Computed values

We ran r2SCAN+rVV10 with HSE06 band edges on monoclinic Ta2O5 (110) with a monoclinic InNbO4 (010) overlayer, fit 3 and found that its valence-band offset (InNbO4 minus Ta2O5) is -0.334 eV and its conduction-band offset (InNbO4 minus Ta2O5) is -0.152 eV. When Ti2Nb3Te4 (C2/m) (double counting: fixed, bands: pbesol, kelvin: 600) is calculated with PBEsol+DMFT at 600 K with a fixed double counting, the magnetic-ion contribution to the states at the poorer edge of the DMFT gap (0 if there is no gap or a wide band sets it) is 0.00 %. We ran DFT (r2SCAN) on Pt3Au2 (R-3m) and found that its bandgap calculated with spin–orbit coupling (SOC) is 0.00 eV. When Sc3PtAu2 (P4/mmm) is calculated with DFT (r2SCAN), the single-crystal elastic constant C11 is 165 GPa, the single-crystal elastic constant C12 is 112 GPa, the single-crystal elastic constant C13 is 105 GPa, the single-crystal elastic constant C33 is 166 GPa, the single-crystal elastic constant C44 is 52.9 GPa and the single-crystal elastic constant C66 is 51.0 GPa. When RbInGa2F8 (Pmmn) is calculated with r2SCAN+rVV10, the hole self-trapping energy is 1.23 eV and the hole polaron level above the VBM is 2.49 eV. We ran DFT (r2SCAN) on dicopper trioxide (Cu2O3) (Fdd2) (at 600 K) and found that its κL is 12 W m-1 K-1, its isotopically pure κph is 12 W m-1 K-1, its phonon thermal conductivity κph in grains of size 100 nm is 8.0 W m-1 K-1, its lattice thermal diffusivity αL is 3.1 mm²/s, its volumetric heat capacity at constant volume is 3.88 MJ/(m³ K) and its heat-capacity-weighted anharmonic linewidth-to-frequency ratio in percent is 1.4. When C15 CaAl2 (Fd-3m) is calculated with rev-vdW-DF2, the G_iso is 41.9 GPa, the E_iso is 102 GPa, the Poisson coefficient ν in the isotropic approximation is 0.211, the second-order elastic constant C11 is 116 GPa, the second-order elastic constant C12 is 29.8 GPa and the second-order elastic constant C13 is 29.8 GPa. When CaAl2 (Fd-3m) is measured, the Young's modulus is 85.5 GPa (nanoindentation) and the C11 is 97 GPa. We ran DFT (r2SCAN) on CaMg14Hf (P-6m2) and found that its formation energy from the elements is 0.06 eV per atom. We ran r2SCAN+rVV10 on La5Zn2O2 (Ima2) and found that its volume is 26.0 Å3/atom. We ran SevenNet-0 (machine-learned potential) on InMg (P4/mmm) (remark: without LO-TO splitting) and found that its highest phonon wavenumber at q = 0 (without LO–TO splitting) is 166 cm-1. We ran BEEF-vdW on Y2ScInN4 (P4/mmm) (-1% biaxial strain in the (001) plane) (remark: without LO-TO splitting) and found that its highest phonon wavenumber at q = 0 (without LO–TO splitting) is 469 cm-1. When RbSi2O4(OH) (Pna21) is calculated with DFT (r2SCAN), the principal EFG component Vzz at the Rb site is 4.45 ×10²¹ V/m², the EFG asymmetry parameter η at the Rb site is 0.67, the magnitude of CQ(Rb) is 14.4 MHz, the maximum rubidium nuclear quadrupole resonance (NQR) frequency is 7.71 MHz, the principal EFG component Vzz at the H site is 1.18 ×10²¹ V/m² and the EFG asymmetry parameter η at the H site is 0.14. When K2Pu2HfSe6 (C2/m) is calculated with hybrid DFT (HSE06), the calculated band gap is 2.20 eV. We ran DFT (r2SCAN) on Ta5Ge (Cmmm) and found that its formation energy from the elements is -0.12 eV per atom. We ran r2SCAN+SOC on holes in Ca5Ga2As6 (Pbam) (remark: The undoped crystal's own electrons and holes change the coefficient by 10 μV/K or more up to 10¹⁹ per cm³ at 600 K and up to 10²⁰ at 900 K, and the second set's often at heavier doping and lower temperature too. Those values, of which some even have their sign reversed, hang on the gap, and on giving electrons and holes the same relaxation time. r2SCAN usually makes a gap too narrow. HSE06 gives these bands a gap of 0.69 eV) and found that its thermopower at 300 K for a doping level of 1e+18 cm⁻³ is 545 μV/K, its thermopower at 300 K for a doping level of 1e+19 cm⁻³ is 349 μV/K, its thermopower at 300 K for a doping level of 1e+20 cm⁻³ is 158 μV/K and its thermopower at 300 K for a doping level of 1e+21 cm⁻³ is 12 μV/K. When RhNiPt2Al4 (Imm2) is calculated with DFT (PBEsol), the volume is 13.4 Å3/atom. We ran DFT (r2SCAN) on CaLaAu4 (I-4m2) and found that its magnitude of CQ(La) is 20.1 MHz and its maximum lanthanum nuclear quadrupole resonance (NQR) frequency is 4.31 MHz. When CH3KN2O (Pbca) is calculated with r2SCAN+rVV10, the centroid of the K-projected phonon DOS is 122 cm-1, the centroid of the C-projected phonon DOS is 970 cm-1, the centroid of the O-projected phonon DOS is 470 cm-1, the centroid of the N-projected phonon DOS is 603 cm-1 and the centroid of the H-projected phonon DOS is 1736 cm-1. We ran hybrid DFT (HSE06) on KU(BO3)2 (R-3) and found that its calculated band gap is 3.85 eV. When MgGdCu2 (Fm-3m) is calculated with HISS, the calculated band gap is 0.00 eV. We ran DFT (r2SCAN) on Na2Ho2B2TeO10 (P2_1/c) (at 600 K) and found that its κL is 1.9 W m-1 K-1, its isotopically pure κph is 1.9 W m-1 K-1, its phonon thermal conductivity κph in grains of size 100 nm is 1.6 W m-1 K-1, its lattice thermal diffusivity αL is 0.62 mm²/s, its volumetric heat capacity at constant volume is 3.07 MJ/(m³ K) and its heat-capacity-weighted anharmonic linewidth-to-frequency ratio in percent is 5.4. We ran r2SCAN+rVV10 with HSE06 band edges on Ge vacancy in GeSe2 (Fdd2) (site 8a at 0 0 0) (remark: further charges may be stable; From another starting structure this defect rearranged the whole cell, so a lower form exists, its energies are upper limits, and its levels may be wrong) and found that its zero-phonon line (ZPL) for hole capture at q = -2 is 1.83 eV, its Franck–Condon shift for hole capture at charge -2 is 0.29 eV, its PL band maximum ħω_max for radiative capture of a VBM hole in charge state -2 is 1.55 eV and its luminescence band width at 300 K for capture of a hole by the defect with charge -2 is 0.29 eV. When α-Al (110) on top of zircon-type YVO4 (100) is calculated with r2SCAN+rVV10, the smallest cross-interface atomic separation is 1.82 Å and the potential step due to the interface dipole is -0.367 eV. We ran DFT (r2SCAN) on Al4NP2Sb (P-4m2) and found that its volume is 19.1 Å3/atom. We ran r2SCAN+rVV10 and r2SCAN on HgCd2Se3 (Cc) (remark: signs depend on the cell's orientation) and found that its piezoelectric strain constant d31 is 3.6 pC/N, its piezoelectric strain constant d32 is 3.8 pC/N, its piezoelectric strain constant d33 is -7.4 pC/N and its piezoelectric strain constant d35 is -0.2 pC/N. We ran r2SCAN+rVV10 on HgCd2Te3 (Cmc2_1) and found that its linear pressure coefficient of Eg is 69.8 meV/GPa, its calculated hydrostatic deformation potential of the gap (dE_g/dlnV) is -2.97 eV, its calculated aV (lowest direct gap) is -2.97 eV and its bulk modulus −V(∂P/∂V) is 42.6 GPa. When C49 hafnium digermanide is calculated with DFT (PBEsol), the near-Fermi-level density of states (DOS, window half-width ≈ 0.2 eV) is 0.277 states/eV per atom. When α-silver gallate is calculated with DFT (r2SCAN), the ⟨ε_static⟩ is 10.4, the mean polar optical phonon energy is 64 meV and the average phonon energy is 41 meV. When amorphous Y47Al31Hf22 oxide is calculated with r2SCAN+rVV10 (remark: a learned potential made the glass), the minimum thermal conductivity κ_min at 300 K from the Cahill model is 1.0 W m-1 K-1, the Cahill–Pohl κ_min in the high-temperature limit is 1.2 W m-1 K-1, the longitudinal sound speed cL is 5.56 km s⁻¹ and the shear wave speed is 2.91 km s⁻¹. When Sr3Se2S (P-3m1) is calculated with r2SCAN+rVV10 and r2SCAN, the electron–LO-phonon coupling constant αe is 1.72, the Eb (electron polaron) is 51 meV, the electron polaron mass is 0.57 mₑ, the hole Fröhlich coupling constant is 2.17, the h⁺ polaron binding energy is 65 meV and the m* (hole polaron) is 1.2 mₑ. We ran DFT (r2SCAN) on Hf6Zr2Mn (P-62m) and found that its formation energy from the elements is 0.04 eV per atom. We ran HSE12s on MgAg2MnO4 (P2/m) and found that its largest local magnetic moment (spin contribution) is 3.170 μ_B.